formula  space group  case  theory  Hill-averaged Poisson ratio  longitudinal sound velocity vl (polycrystalline) [km s⁻¹]  polycrystalline transverse sound velocity [km s⁻¹]  θD from elastic constants [K]  lab value
Ti3CdC  Pm-3m  -  DFT-LDA  0.231  7.178  4.244  575.8  -
zincblende cadmium selenide  -  -  DFT (PBEsol)  0.363  3.560  1.648  181.8  CdSe (P63mc): Poisson's ratio 0.37, longitudinal speed of sound 3.63 km/s, transverse speed of sound 1.54 km/s (300 K), Debye temperature 181 K
rocksalt scandium arsenide  -  under 15 GPa pressure  DFT (PBEsol)  0.290  6.569  3.572  456.9  -
rocksalt calcium sulfide  Fm-3m  under biaxial strain of -1.5% in the (001) plane  DFT (PBEsol)  0.233  6.808  4.017  474.6  -
w-boron nitride  P63mc  under biaxial strain of -1.6% in the (11-20) plane  DFT (PBEsol)  0.139  16.41  10.63  1942  BN (cubic, F-43m): Poisson's ratio 0.121 (298 K, isotropic aggregate average from single-crystal elastic constants); unstrained BN (w-BN (wurtzite), P63mc): Debye temperature 1460 K; unstrained BN (wurtzite, P63mc): longitudinal speed of sound 16000 m/s (orientational average, inelastic X-ray scattering), transverse speed of sound 11450 m/s (orientational average, inelastic X-ray scattering)
zinc telluride (ZnTe)  -  -  DFT (PBEsol)  0.293  3.816  2.064  226.1  Poisson's ratio 0.3, longitudinal speed of sound 3.8 km/s (298 K), Debye temperature 223 K (zincblende, from elastic constants, low-temperature limit)
antifluorite potassium selenide  -  -  DFT (PBEsol)  0.290  3.529  1.918  192.3  -
hexagonal Li3P  P63/mmc  +0.5% biaxial strain in the (11-20) plane  DFT (PBEsol)  0.161  7.604  4.833  649.2  -
wurtzite AlN  P63mc  +1% biaxial strain in the (10-10) plane  DFT (PBEsol)  0.242  10.46  6.099  916.2  unstrained AlN (P63mc): Poisson's ratio 0.237 (isotropic average of measured elastic constants), longitudinal speed of sound 10400 m/s (single crystal, thickness extensional mode), transverse speed of sound 6.27 km/s (ceramic, hot pressed, 1% porosity), Debye temperature 950 K
B1 barium selenide  -  -  DFT-LDA  0.269  3.814  2.144  218.9  -
rubidium hexachloroplumbate (Rb2PbCl6)  Fm-3m  -  DFT (PBEsol)  0.286  2.419  1.324  142.4  -
AgCuAl2  Pmm2  -  DFT (PBEsol)  0.341  5.144  2.529  344.8  -
rocksalt barium sulfide  Fm-3m  -  DFT (PBEsol)  0.265  4.277  2.420  253.1  -
rocksalt cesium chloride  Fm-3m  -  DFT (PBE)  0.276  2.585  1.438  133.6  CsCl (CsCl structure, Pm-3m): longitudinal speed of sound 2.839 km/s (polycrystal, derived from elastic constants and density, VRH average), transverse speed of sound 1.585 km/s (polycrystal, derived from elastic constants and density, VRH average); CsCl (Pm-3m): Debye temperature 175 K; CsCl (cubic, Pm-3m): Poisson's ratio 0.27 (polycrystal, 293 K)
Cs2AgSbCl6 double perovskite  Fm-3m  -  DFT (PBEsol)  0.345  3.367  1.637  177.3  -
L12 Pd3Ti  -  -  DFT (PBEsol)  0.289  5.718  3.115  424.7  -
InB3N4  P-43m  +1.5% biaxial strain in the (001) plane  DFT (PBEsol)  0.265  9.309  5.265  867.9  -